compound; symmetry; system; measured; theory; remark; result
SnCaF6; #225; Sn-on-Ca antisite; -; r²SCAN with HSE06 band edges; further charges may be stable; "(0/2+) charge transition level above the VBM 4.35 eV; (0/2+) charge transition level below the CBM 3.75 eV"
AgScLa; #129; -; -; r2SCAN meta-GGA; -; "interband contribution to ε_2 at 0.5 eV 42; interband contribution to ε_2 at 0.75 eV 35; interband contribution to ε_2 at 1 eV 26; interband contribution to ε_2 at 1.25 eV 21; interband contribution to ε_2 at 1.5 eV 21; interband contribution to ε_2 at 2 eV 20"
SnZnCu2Se2S2; #42; -; -; r2SCAN meta-GGA; -; "V_zz at the Cu nucleus 2.18 ×10²¹ V/m²; EFG asymmetry parameter η at the Cu site 0.06; magnitude of the Cu quadrupole coupling constant 11.6 MHz; position of the highest-frequency peak in the copper NQR spectrum 5.80 MHz; V_zz at the Zn nucleus -0.97 ×10²¹ V/m²; EFG asymmetry parameter η at the Zn site 0.57"
Na2AgMnBr5; Cmc21; -; -; r²SCAN+U+rVV10; -; "E_hull 62 meV/atom; ρ 4.27 g/cm^3"
Ga12RhLa4; #229; -; -; r2SCAN meta-GGA; -; "interband contribution to ε_2 at 0.5 eV 99; interband contribution to ε_2 at 0.75 eV 47; interband contribution to ε_2 at 1 eV 35; interband contribution to ε_2 at 1.25 eV 44; interband contribution to ε_2 at 1.5 eV 35; interband contribution to ε_2 at 2 eV 31"
CaBa2Te3; #70; -; -; r²SCAN+SOC; -; "valence-band spin splitting Δ_v 0.00 meV; linear spin-splitting coefficient for holes 0.00 eV Å; spin splitting of the conduction band 0.00 meV; conduction band spin splitting parameter α_c 0.00 eV Å"
Na3Tl3PuBr8; R-3m; -; -; r²SCAN+U; -; unsigned on-site spin magnetic moment (Pu, w/ SOC) 5.31 μ_B
NbTaCr2C4; #74; Imma configuration, 62% heteroatomic pairs; -; DFT (PBEsol); not the ground state; "energy relative to the ordered P2/m structure 42.44 meV/atom; Poisson's ratio (Voigt–Reuss–Hill average) 0.230; longitudinal acoustic velocity (polycrystalline average) 7.536 km s⁻¹; polycrystalline shear wave velocity 4.463 km s⁻¹; θ_D^el 687.0 K"
SrLa3Fe4O12; Pm; -; -; r²SCAN+U; -; "V_zz at the Sr nucleus -3.55 ×10²¹ V/m²; EFG asymmetry parameter η at the Sr site 0.10; magnitude of the Sr quadrupole coupling constant 26.2 MHz; position of the highest-frequency peak in the strontium NQR spectrum 4.36 MHz"
GaZn2LiSe4; #121; -; -; HISS; -; bulk elastic modulus 55 GPa
UBa2Cs3Te6; #12; -; -; HSE06 hybrid DFT; -; calculated direct band gap 1.48 eV
2H-tin disulfide; -; -; static permittivity 6.2 (along c); PBE0; -; ε_s 10.9
RhThP; #194; -; -; r2SCAN meta-GGA; -; "interband contribution to ε_2 at 3 eV 18; interband contribution to ε_2 at 5 eV 11"
Ir2Hf2La; #139; -; -; r2SCAN meta-GGA; -; "ħω_p,a 4.0 eV; c-axis plasma frequency 3.1 eV"
Ni4Ti2ZrSb4; #121; -; -; r2SCAN meta-GGA; -; "conduction-band effective mass parallel to the ab plane 2.2 m₀; m_e*[001] 0.65 m₀"
NbMnRuSn; F-43m; -; -; r²SCAN+SOC; -; orbital moment of Ru for a-axis magnetisation -0.002 μ_B
tin(II) telluride (SnTe); #62; mobile holes (h⁺); -; HSE06+SOC; -; "thermoelectric power (TEP) at 900 K with doping of 1e+18 per cubic centimetre -65 uV/K; thermoelectric power (TEP) at 900 K with doping of 1e+19 per cubic centimetre 164 uV/K; thermoelectric power (TEP) at 900 K with doping of 1e+20 per cubic centimetre 165 uV/K; thermoelectric power (TEP) at 900 K with doping of 1e+21 per cubic centimetre 67 uV/K"
pyrite-type rhodium diselenide; #205; -; -; r2SCAN meta-GGA; -; formation enthalpy -0.45 eV atom⁻¹
ZnNiY2Si2; #187; -; -; r2SCAN meta-GGA; -; volume 18.9 Å^3/atom
AuIn2; I4/mcm; -; AuIn2 (Fm-3m): formation enthalpy -18 kcal/mol (298.15 K); HSE06 hybrid DFT; -; formation enthalpy -0.18 eV atom⁻¹
NbCeO4Cl; #12; -; -; r2SCAN meta-GGA; -; electron effective mass along the b axis 43 m₀
Rb2GdYO4; P-3m1; -; -; r2SCAN meta-GGA; -; "magnitude of the Gd quadrupole coupling constant 532 MHz; position of the highest-frequency peak in the gadolinium NQR spectrum 266 MHz; V_zz at the Y nucleus 9.56 ×10²¹ V/m²; EFG asymmetry parameter η at the Y site 0.00"
cerium thioborate (CeBS3); #33; -; -; r2SCAN meta-GGA; -; "average Bader volume of Ce 19.8 Å3; average Bader volume of B 4.1 Å3; average Bader volume of S 26.7 Å3"
inverse spinel nickel cobaltite; #74; -; -; DFT (PBEsol); -; "electrical resistivity due to phonon scattering at 300 K along the least resistive direction 78.00 μΩ cm; average phonon-limited current spin polarization -100 %; abs(mean current spin polarization), e–ph scattering only 100 %; highest spin polarisation of the phonon-limited conductivity along any direction 100 %"
Ba2PdGa3; Fmmm; -; -; r2SCAN meta-GGA; -; "width of the hyperbolic region 0.00 eV; mean interband ε″ (800–2500 nm) 28"
Zn2CuCsCl6; #15; -; -; r²SCAN+rVV10; -; electron band mass 0.50 m₀
Os2La10Br15; #2; -; -; r²SCAN+rVV10; -; "d_NN(La–Os) 2.74 Å; d_NN(La–Br) 3.00 Å"
K4OBr2; #139; -; -; r²SCAN+rVV10; -; "C11 44.2 GPa; C12 5.5 GPa; C13 9.3 GPa; C33 42.8 GPa; C44 5.6 GPa; C66 8.5 GPa"
C18H15NO6; #2; -; -; r²SCAN+rVV10; -; "E_hull 431 meV/atom; crystal binding energy relative to isolated atoms 4.98 eV atom⁻¹; ρ 1.56 g/cm^3"
CoK2SiO4; #29; -; -; r²SCAN+U; -; "number of 3p electrons per potassium atom in filled states 6.0; K 3p-band center vs. VBM (occupied states) -12.96 eV; number of 3d electrons per cobalt atom in filled states 7.2; Co 3d-band center vs. VBM (occupied states) -2.50 eV; number of 3p electrons per silicon atom in filled states 0.9; Si 3p-band center vs. VBM (occupied states) -4.44 eV"
Sn4PaS7; #8; -; -; r²SCAN+rVV10; -; "d_NN(Sn–S) 2.56 Å; d_NN(Pa–S) 2.62 Å"
Ir2Y3; #164; -; -; r2SCAN meta-GGA; -; d_NN(Y–Ir) 2.92 Å